Hg₄BrF in I4mm, no. 107 by r²SCAN+rVV10 => theoretical bandgap 0.40 eV
Rb₂Li₁₄Pb₃O₁₄ in Immm, no. 71 by HSE => theoretical bandgap 3.43 eV
Ba₂InAlO₅ in P6₃/mmc, no. 194 by HSE => theoretical bandgap 3.43 eV
K3OsN3 in R-3c by r²SCAN+rVV10 => theoretical bandgap 2.34 eV
Mo6AlIr in Pm-3, 1 + 1 superlattice by r²SCAN => theoretical bandgap 0.00 eV
HfSnO₄ in Pnc2, no. 30 by r²SCANh => theoretical bandgap 4.71 eV
cubic perovskite rubidium magnesium fluoride in Pm-3m, no. 221, start: r²SCAN by GW (G0W0 from r²SCAN) => theoretical bandgap 12.23 eV
ordered ZnTe₀.₂₅S₀.₇₅ in I-42m, no. 121 by HSE => theoretical bandgap 2.70 eV
CsKTl₂Cl₄ in I4/mmm, no. 139 by HSE => theoretical bandgap 3.20 eV
Ga2GeO5 in C2/c by r²SCAN => theoretical bandgap 2.82 eV
6H-SiC in P63mc, +0.8% uniaxial strain along [0001] by BLYP => theoretical bandgap 2.29 eV; vs expt.: unstrained SiC (6H, P63mc): band gap 2.9 eV
CsAgMnF₆ in Imma, no. 74 by r²SCANh => theoretical bandgap 0.00 eV
LiPaN2 in I41/amd by HSE => theoretical bandgap 3.01 eV
NaZn₂(BO₃)Cl₂ in R32, no. 155 by HSE => theoretical bandgap 5.31 eV
K₃Er₂Sb₃ in Cmcm, no. 63 by r²SCAN (remark: 4f levels left out) => theoretical bandgap 0.90 eV
BaSrSbH in Cmcm, no. 63 by HSE => theoretical bandgap 1.13 eV
scheelite SrWO4 in I41/a by LDA => theoretical bandgap 4.47 eV
Rb5Lu3F14 in P4/mnc by r²SCAN => theoretical bandgap 6.12 eV
scheelite-type sodium bismuth tungstate in I-4, no. 82 by HSE06 with spin-orbit coupling => theoretical bandgap 3.70 eV; vs expt.: NaBiW2O8 (alloy, I41/a): band gap 3.47 eV (optical absorption)
K₂MgTa₂O₇ in R-3m, no. 166 by HSE => theoretical bandgap 5.04 eV
OsSi₂P₄ in Pmn2₁, no. 31 by r²SCAN => theoretical bandgap 0.75 eV
BaS (barium sulfide) in Fm-3m, no. 225, with the lattice vectors of SrS by HSE06@PBE => theoretical bandgap 2.55 eV; vs expt.: unstrained BaS (NaCl structure, Fm-3m): band gap 3.81 eV (2 K, indirect, X-Gamma)
Pa₂VRe₃ in P6₃/mmc, no. 194 by r²SCAN => theoretical bandgap 0.00 eV
NaInSe2 in R-3m by HSE => theoretical bandgap 1.90 eV
Mg₃P₂ (magnesium phosphide) in P-3m1, no. 164, (11-20) surface plane, d_slab = 12.4 Å by GGA-PBEsol => theoretical bandgap 0.92 eV; vs expt.: bulk Mg3P2 (Ia-3): band gap 1.6 eV (approximate value)
TlAl₃Te₅ in P2₁, no. 4 by r²SCAN => theoretical bandgap 1.42 eV
RbInP2O7 in P21/c by an optimally tuned hybrid with spin-orbit coupling => theoretical bandgap 8.07 eV
rock-salt barium selenide, -1.5% biaxial strain parallel to (001) by PBE0@PBE => theoretical bandgap 3.35 eV; vs expt.: unstrained BaSe (Fm-3m): band gap 3.58 eV
Cs4BeAs2 in R-3m by HSE => theoretical bandgap 1.50 eV
zinc-blende boron phosphide, uniaxial strain ε = -2% along [111] by TPSS => theoretical bandgap 1.18 eV; vs expt.: unstrained BP (adamantine, F-43m): band gap 2.0 eV (300 K)
α-quartz SiO2 in P3121, +3% biaxial strain in the (0001) plane by HSE06@PBE => theoretical bandgap 7.50 eV; vs expt.: unstrained SiO2 (quartz, P3121): band gap 9.0 eV (approximate)
InB₃N₄ in P-43m, no. 215, +1.5% biaxial strain parallel to (001) by GGA-PBEsol => theoretical bandgap 3.12 eV